Laboratory data

- MgHfF6 (Fm-3m, Z = 4, single crystal, 301 K, single-crystal X-ray diffraction): volume of the unit cell (measured) 496.1 Å³